Computed values

- Sc3Zn2Al3 in Cmcm: r²SCAN energy above hull 47 meV/atom, cohesive energy 3.66 eV/atom, states at Fermi level 0.52 per eV per atom, unenhanced Sommerfeld coefficient 9.92 mJ/(mol K²), density 3.86 g/cm³
- trigonal NiSe<sub>2</sub> in P-3m1: r²SCAN+rVV10 energy above hull 5 meV/atom, cohesive energy 3.78 eV/atom, states at Fermi level 0.43 per eV per atom, unenhanced Sommerfeld coefficient 3.03 mJ/(mol K²), density 6.65 g/cm³; vs expt.: NiSe2 (Pa-3): Sommerfeld coefficient 8.49 mJ/(mol K²) (by heat capacity); NiSe2 (pyrite, Pa-3): density 6.72 g/cm³ (powder, 298 K, pycnometry)
- orthorhombic Sc<sub>2</sub>ZrAs in Cmcm: r²SCAN energy above hull 102 meV/atom, cohesive energy 4.89 eV/atom, states at Fermi level 0.99 per eV per atom, unenhanced Sommerfeld coefficient 9.36 mJ/(mol K²), density 5.06 g/cm³
- (11-20)-oriented trigonal Pt<sub>2</sub>PdNi<sub>3</sub> surface in P3m1, d<sub>slab</sub> = 4.0 Å: PBEsol+DMFT electronic heat capacity coefficient γ 54.132 mJ/(mol K²)
- cubic CoZr<sub>6</sub>Cl<sub>15</sub> in Im-3m: r²SCAN isochoric heat capacity (50 K) 145 J/(mol K), isochoric heat capacity (100 K) 321 J/(mol K), isochoric heat capacity (200 K) 466 J/(mol K), isochoric heat capacity (298 K) 508 J/(mol K), isochoric heat capacity (600 K) 539 J/(mol K), isochoric heat capacity (1000 K) 546 J/(mol K)
- trigonal VSn<sub>4</sub>Te<sub>10</sub> in P-3m1, under uniaxial strain of -3% in the [11-20] direction, other dimensions fixed: PBEsol+DMFT electronic heat capacity coefficient γ 75.46 mJ/(mol K²)
- L12 FePd<sub>3</sub>: PBEsol, harmonic, at constant volume harmonic heat capacity at 298 K by PBEsol 94.8 J/(mol K)
- rhombohedral Y<sub>5</sub>Fe<sub>2</sub>B<sub>6</sub> in R-3m: r²SCAN energy above hull 2 meV/atom, cohesive energy 5.60 eV/atom, states at Fermi level 0.38 per eV per atom, unenhanced Sommerfeld coefficient 11.4 mJ/(mol K²), density 5.11 g/cm³
- xenotime-type LuPO<sub>4</sub>: r²SCAN vibrational entropy (50 K) 5.4 J/(mol K), vibrational entropy (100 K) 23.4 J/(mol K), vibrational entropy (200 K) 63.6 J/(mol K), vibrational entropy (298 K) 98.4 J/(mol K), vibrational entropy (600 K) 179.4 J/(mol K), vibrational entropy (1000 K) 249.0 J/(mol K); vs expt.: standard entropy 99.72 J/(mol K) (298.15 K, adiabatic calorimetry)
- hexagonal Dy<sub>2</sub>Mn<sub>3</sub>Cu<sub>9</sub>P<sub>7</sub> in P-6: r²SCAN energy above hull 0.0 meV/atom, states at Fermi level 0.06 per eV per atom, unenhanced Sommerfeld coefficient 3.1 mJ/(mol K²), density 7.17 g/cm³, net moment without 4f moments 0.00 μB per formula unit
- monoclinic NiRh<sub>3</sub>Zn<sub>6</sub> in P2<sub>1</sub>/m: r²SCAN energy above hull 35 meV/atom, cohesive energy 3.35 eV/atom, states at Fermi level 0.30 per eV per atom, unenhanced Sommerfeld coefficient 7.0 mJ/(mol K²), density 9.67 g/cm³
- orthorhombic Ti<sub>2</sub>Ni<sub>3</sub>Al in Cmmm: r²SCAN energy above hull 96 meV/atom, cohesive energy 4.95 eV/atom, states at Fermi level 0.64 per eV per atom, unenhanced Sommerfeld coefficient 9.00 mJ/(mol K²), density 6.39 g/cm³
- a-Hf<sub>0.51</sub>Al<sub>0.49</sub>O<sub>1.46</sub>N<sub>0.2</sub>: r²SCAN+rVV10 (remark: a learned potential made the glass) vibrational entropy at 300 K 2.06 k_B per atom, zero-point energy 78.2 meV/atom
- tetragonal ScZrTiAl in P4/nmm: PBEsol+DMFT electronic heat capacity coefficient γ 6.888 mJ/(mol K²)
- tetragonal TiCuAl<sub>2</sub> in P4/mmm: r²SCAN lowest optical phonon at the zone centre (negative if imaginary) 171.6 cm⁻¹, mean linear thermal expansion coefficient at 300 K 11.12 10⁻⁶/K, mean Grüneisen parameter at 300 K 1.632, heat capacity at constant pressure at 300 K 91.44 J/(mol K), entropy at 298.15 K 101.40 J/(mol K)
- rhombohedral Sc<sub>4</sub>Co<sub>2</sub>IrCu in R-3m: r²SCAN energy above hull 21 meV/atom, cohesive energy 5.08 eV/atom, states at Fermi level 0.59 per eV per atom, unenhanced Sommerfeld coefficient 11.20 mJ/(mol K²), density 7.01 g/cm³, formation energy with spin-orbit coupling -0.504 eV/atom
- HP-LaPdSn: PBEsol+DMFT electronic heat capacity coefficient γ 2.226 mJ/(mol K²)
- monoclinic Y<sub>3</sub>Ni<sub>2</sub>Zn<sub>4</sub> in C2/m: r²SCAN energy above hull 45 meV/atom, cohesive energy 3.46 eV/atom, states at Fermi level 0.75 per eV per atom, unenhanced Sommerfeld coefficient 15.84 mJ/(mol K²), density 6.32 g/cm³
- tetragonal WFeRu<sub>6</sub> in P4/mmm: PBEsol+DMFT (remark: not the ground state) electronic heat capacity coefficient γ 38.760 mJ/(mol K²)
- Ni5Co2SiGe3 in P3m1, +5.4% shear strain between [1-100] and [11-20]: PBEsol+DMFT electronic heat capacity coefficient γ 18.55 mJ/(mol K²)
- Sr2Pt4Sn3As in P-4m2: r²SCAN energy above hull 82 meV/atom, cohesive energy 4.72 eV/atom, states at Fermi level 0.43 per eV per atom, unenhanced Sommerfeld coefficient 10.2 mJ/(mol K²), density 10.19 g/cm³, formation energy with spin-orbit coupling -0.792 eV/atom
- rhombohedral CaZr<sub>4</sub>S<sub>8</sub> in R-3m: r²SCAN energy above hull 0.0 meV/atom, cohesive energy 5.66 eV/atom, states at Fermi level 0.36 per eV per atom, unenhanced Sommerfeld coefficient 11.0 mJ/(mol K²), density 3.57 g/cm³
- orthorhombic MnFeB in Pmma: r²SCAN energy above hull 80 meV/atom, cohesive energy 4.93 eV/atom, states at Fermi level 0.58 per eV per atom, unenhanced Sommerfeld coefficient 4.11 mJ/(mol K²), density 7.02 g/cm³
- orthorhombic La<sub>2</sub>Ni<sub>2</sub>Sn in Immm: PBEsol+DMFT electronic heat capacity coefficient γ 8.170 mJ/(mol K²)
- trigonal Ti<sub>9</sub>Si<sub>2</sub>C<sub>8</sub> in P-3m1: r²SCAN, harmonic ratio of the lowest phonon gap's upper edge to its lower (1 if there is no gap) by r2SCAN 1.06, zero-point energy by r2SCAN 78.2 meV per atom, vibrational entropy at 298 K by r2SCAN 274 J/(mol K)
- rhombohedral YRh<sub>4</sub>Ga<sub>3</sub> in R-3m: r²SCAN energy above hull 23 meV/atom, cohesive energy 5.09 eV/atom, states at Fermi level 0.24 per eV per atom, unenhanced Sommerfeld coefficient 4.48 mJ/(mol K²), density 9.77 g/cm³
- BV2 in P-3m1: PBEsol+DMFT electronic heat capacity coefficient γ 6.357 mJ/(mol K²)
- CoSn3 with Bi on 12 of 24 Sn sites: r²SCAN (remark: it fails the test of stability) volume change on forming from the elements -8.77 %, heat of formation 0.1030 eV/atom, energy above competing phases 0.11 eV/atom
- Sc3C2Sb in P63/mmc: r²SCAN energy above hull 64 meV/atom, cohesive energy 5.71 eV/atom, states at Fermi level 0.53 per eV per atom, unenhanced Sommerfeld coefficient 7.50 mJ/(mol K²), density 4.69 g/cm³, formation energy with spin-orbit coupling -0.734 eV/atom
- tetragonal CoNi<sub>2</sub>Al<sub>2</sub> in I4/mmm: PBEsol+DMFT electronic heat capacity coefficient γ 7.640 mJ/(mol K²)
- tetragonal Ca<sub>4</sub>YTe<sub>5</sub> in I4/mmm: r²SCAN+rVV10 energy above hull 15 meV/atom, cohesive energy 4.41 eV/atom, states at Fermi level 0.19 per eV per atom, unenhanced Sommerfeld coefficient 4.4 mJ/(mol K²), density 4.74 g/cm³, formation energy with spin-orbit coupling -1.832 eV/atom
- orthorhombic AgMgTe<sub>2</sub> in Amm2: r²SCAN+rVV10 energy above hull 107 meV/atom, cohesive energy 2.95 eV/atom, states at Fermi level 0.39 per eV per atom, unenhanced Sommerfeld coefficient 3.68 mJ/(mol K²), density 6.10 g/cm³, formation energy with spin-orbit coupling -0.449 eV/atom